Reported measurements

formula, source, unit cell volume [Å³]
"EuGa4 (BaAl4 type, I4/mmm, Z = 2)", measured, 210
"Hg3Cl4O (P213, 32 atoms per cell, diffraction)", measured, 794
"AgC6O4N3H6 (P21/c, Z = 4, 298 K, diffraction)", measured, 817.7
"LaHg2 (AlB2 type, P6/mmm, Z = 1, structure type tentative, X-ray diffraction)", measured, 77.03
"LiPd2Ge (Heusler L21, Fm-3m, 16 atoms per cell, 300 K, powder XRD)", measured, 216.9
"KC6O3N3H4S (P212121, Z = 4, 193 K, diffraction)", measured, 835.1
"TlI (B2, Pm-3m, 2 atoms per cell, red high-temperature modification)", measured, 73.56
"LaFe2As2 (ThCr2Si2 type, I4/mmm, 10 atoms per cell)", measured, 181.7
"K2NiF6 (K2PtCl6 type, Fm-3m, 36 atoms per cell)", measured, 536.2
"Ba2GdPaO6 (Fm-3m, Z = 4, X-ray powder camera)", measured, 675.4
"V3Sn (Pm-3n, 8 atoms per cell, diffraction)", measured, 122.8
"AmSe (NaCl type, Fm-3m, 8 atoms per cell)", measured, 197.2
"C11H8N2 (Fdd2, 168 atoms per cell, 153 K, diffraction)", measured, 1733
"K3CO3F (R-3c, hexagonal axes, Z = 6)", measured, 781.2
"UOs2 (MgCu2 type, Fd-3m, Z = 8)", measured, 423.4
"Tl2Pt (I4/mcm, Z = 4, diffraction)", measured, 259
"ZnMn3C (cubic antiperovskite, Pm-3m, Z = 1)", measured, 60.46
"K4TeP4H10O20 (C2/c, Z = 4, diffraction)", measured, 1883
"CsPH2O4 (P21, 16 atoms per cell, diffraction)", measured, 234.3
"CuSn (NiAs type (B8), P63/mmc, Z = 2)", measured, 77.91
"ThTe (Pm-3m, Z = 1, diffraction)", measured, 56.05
"FeH12C2N2Cl4 (P42/ncm, Z = 4, 109 K, diffraction)", measured, 972.1
"K3InI6O18 (Fdd2, 224 atoms per cell, 293 K, diffraction)", measured, 3699
"LaNi5 (P6/mmm, Z = 1, diffraction)", measured, 85.46
"RbNdMo2O8 (Pbcn, Z = 4, diffraction)", measured, 799.7
"Ca2BClO3 (P21/c, 28 atoms per cell, diffraction)", measured, 418.8
"Mn2O3 (bixbyite, Ia-3, Z = 16, mineral, cubic form stabilised by trace Fe)", measured, 835.9
"CoTeMoO6 (P21212, 18 atoms per cell, 150 K, diffraction)", measured, 232.9
"CdS (wurtzite, P63mc, Z = 2, 298 K, X-ray diffraction)", measured, 99.41
"HCl (Fm-3m, 8 atoms per cell, diffraction)", measured, 162.8
"Ba3Cd2Sb4 (C2/m, Z = 2, 120 K, diffraction)", measured, 617.5
"Mg3Sb2 (La2O3 type, P-3m1, Z = 1, alpha form)", measured, 131.7